## ordered MoSb₀.₅P₀.₅ in #187
DFT-LDA results
V/N: 16.3 Å³/atom

## Ge₁₂Pt₄Y in #204
DFT (r2SCAN) results
V/N: 18.9 Å³/atom

## BaNaSb in #62
r2SCAN+rVV10 results
V/N: 34.5 Å³/atom

## B₄C₄CaY in #83
DFT (PBEsol) results
V/N: 10.2 Å³/atom

## K₂O₃Sn₂ in #199
DFT (PBE) results
V/N: 22.1 Å³/atom
observed: K2O3Sn2 (R-3m): volume = 21.28 Å³/atom (diffraction)

## BInPSb in #160, under biaxial strain of +1.5% in the (0001) plane
r2SCAN+rVV10 results
V/N: 22.3 Å³/atom

## Be₂H₂Zr in #164
DFT (r2SCAN) results
V/N: 8.4 Å³/atom

## Sn in #96
DFT (PBE) results
V/N: 31.5 Å³/atom
observed: Sn (I41/amd): volume = 27.06 Å³/atom (298 K, diffraction)

## ordered Al₀.₂₅Ga₀.₇₅P in #215
GFN1-xTB (tight binding) results
V/N: 22.2 Å³/atom

## AlHg₂Mg₂ in #143
DFT (PBEsol) results
V/N: 19.9 Å³/atom

## rocksalt OSr
PBE+D3(BJ) results
V/N: 17.4 Å³/atom
observed: volume = 17.18 Å³/atom (diffraction)

## Gd₂N₂Pd in #139
DFT (r2SCAN) results
V/N: 15.6 Å³/atom

## hexagonal diamond Si in #194, under biaxial strain of +2% in the (0001) plane
DFT (PBE) results
V/N: 21.1 Å³/atom
observed: unstrained Si (Fd-3m): volume = 20.02 Å³/atom (300 K, diffraction)

## MnIn2GaO6 in P-6m2
DFT (r2SCAN) results
V/N: 11.5 Å³/atom

## hcp Ti, under biaxial strain of -1.6% in the (0001) plane
WC results
V/N: 16.5 Å³/atom
observed: unstrained Ti (P63/mmc): volume = 17.66 Å³/atom (diffraction)

## ScTiN2 in P4/mmm, 1 + 1 superlattice
DFT (r2SCAN) results
V/N: 10.3 Å³/atom

## La3Ga in Cmcm
DFT (r2SCAN) results
V/N: 33.5 Å³/atom

## CoNa₂O₄Ti in #7
DFT (r2SCAN) results
V/N: 13.7 Å³/atom

## Pt₂Si₂Sr in #129
DFT (PBE) results
V/N: 18.6 Å³/atom

## Bi₂Ca in #63
DFT (r2SCAN) results
V/N: 31.2 Å³/atom
observed: volume = 30.82 Å³/atom (diffraction)

## As₂Be₂Ca in #164
DFT (r2SCAN) results
V/N: 17.6 Å³/atom

## F₆MnRbZr in #216
r2SCAN+U results
V/N: 17.0 Å³/atom

## BaNbO₆Ta in #26
DFT (PBEsol) results
V/N: 13.7 Å³/atom

## Li₈O₃Te in #221
DFT (PBE) results
V/N: 12.0 Å³/atom